YOI (Pmmn) by rVV10 => volume per atom 27.1 Å³ per atom
rhombohedral CaLaMg2Ag4 (R-3m, #166) by DFT (r2SCAN) => volume per atom 22.7 Å³ per atom
orthorhombic Al4CO4 (Cmc21, #36), ε_biax = -0.5% in the (001) plane by DFT (PBEsol) => volume per atom 12.4 Å³ per atom [measured: unstrained Al4CO4 (Cmc21): volume = 12.46 Å³/atom (diffraction)]
tetragonal CoAg2Cu (P4/mmm, #123) by SevenNet-0 (machine-learned potential) => volume per atom 14.7 Å³ per atom
tetragonal Cd2SbCl (I-42d, #122) by r2SCAN+rVV10 => volume per atom 32.0 Å³ per atom
orthorhombic La2YSc (Pmmm, #47) by r2SCAN+SOC => volume per atom 32.9 Å³ per atom
trigonal LiTaFe2Si2 (P-3m1, #164) by DFT (r2SCAN) => volume per atom 13.4 Å³ per atom
K4NpO5 (P-1) by DFT (r2SCAN) => volume per atom 17.7 Å³ per atom
tetragonal Zn4CuGaAs (P4/mmm, #123) by HISS+SOC => volume per atom 16.3 Å³ per atom
monoclinic Ca2Bi3 (C2/m, #12) by DFT (PBEsol) => volume per atom 31.3 Å³ per atom
tetragonal Li2SrZrO4 (I-42m, #121) by DFT (r2SCAN) => volume per atom 12.7 Å³ per atom
K2O2 (Cmce) by PET-OMATPES (a learned potential that was trained on r2SCAN), at its own relaxed structure and not DFT's => volume per atom 18.9 Å³ per atom [measured: volume = 19.10 Å³/atom (diffraction)]